Ba8PtAs2 [C2/m] was studied in DFT (r2SCAN), where its states at the Fermi level per eV per atom of its element (Ba 5d) equals 0.69, its states at the Fermi level per eV per atom of its element (Pt 5d) equals 0.041, its states at the Fermi level per eV per atom of its element (As 4s) equals 0.016 and its states at the Fermi level per eV per atom of its element (As 4p) equals 0.21.
Within hybrid DFT (HSE06), Sc2SeP [R-3m] is found to have a lowest optical phonon at the zone centre (negative if imaginary) of 169.7 cm⁻¹.
Within hybrid DFT (HSE06), SrNi2V2O8·2H2O [C2/m] is found to have a calculated least direct gap of 4.29 eV.
Within r2SCAN with HSE06 band edges, a W dopant on a Nb site (WNb) in rhombohedral LN [R3c] is found to have a zero phonon line (hole capture at charge 0) of 4.24 eV, a relaxation energy (hole capture at charge 0) of 0.64 eV, a mean phonon energy (hole capture at charge 0) of 64 meV, a lower bound on the Huang Rhys factor (hole capture at charge 0) of 10.0, a classical barrier to nonradiative capture (hole capture at charge 0) of 5.11 eV and an emission peak if radiative (hole capture at charge 0) of 3.61 eV.
C4H9NO4S [Pc] was studied in SevenNet-l3i5+D3(BJ) (machine-learned potential), where its volume equals 9.5 Å³/atom. Experimentally, C4H9NO4S (Pc) has a volume of 9.66 Å³/atom (133 K, diffraction).
a-Ti0.29Te0.71Ox was studied in r2SCAN+rVV10 (remark: a learned potential made the glass; this method failed its lab check; its conductivities tend to be low), where its Allen-Feldman thermal conductivity at 300 K equals 0.619 W/(m K) and its thermal diffusivity at 300 K equals 0.287 mm²/s.
Fe3Ni [P4/mmm] was studied in DFT (r2SCAN), where its states at the Fermi level equals 0.64 per eV per atom.
the ScCo4Sn2Ge4(001) surface [I-42m] (slab thickness = 4.1 Å) was studied in DFT (PBEsol), where its work function equals 4.89 eV.
La4Ce3AcN8 [R-3m] was studied in DFT (r2SCAN), where its states at Fermi level with spin-orbit coupling equals 0.59 per eV per atom.
Within DFT (r2SCAN), barium hexafluorostannate [R-3] (300 K) is found to have a median free path (heat carriers) of 6.0 nm, a median speed (heat carriers) of 1.9 km/s and a median lifetime (heat carriers) of 2.9 ps.
Ca2InIrO6 [P21/c] was studied in DFT (r2SCAN), where its hole mass (at 26° from the normal to the bc plane) equals 2.4 m_e, its hole mass (along b) equals 3.7 m_e and its hole mass (at 6° from [10−1]) equals 14 m_e.
Au9Zn2Cu [Cmmm] was studied in r2SCAN+rVV10 (remark: doubtful: it includes the strain energy of another functional's geometry), where its formation energy equals -0.10 eV/atom.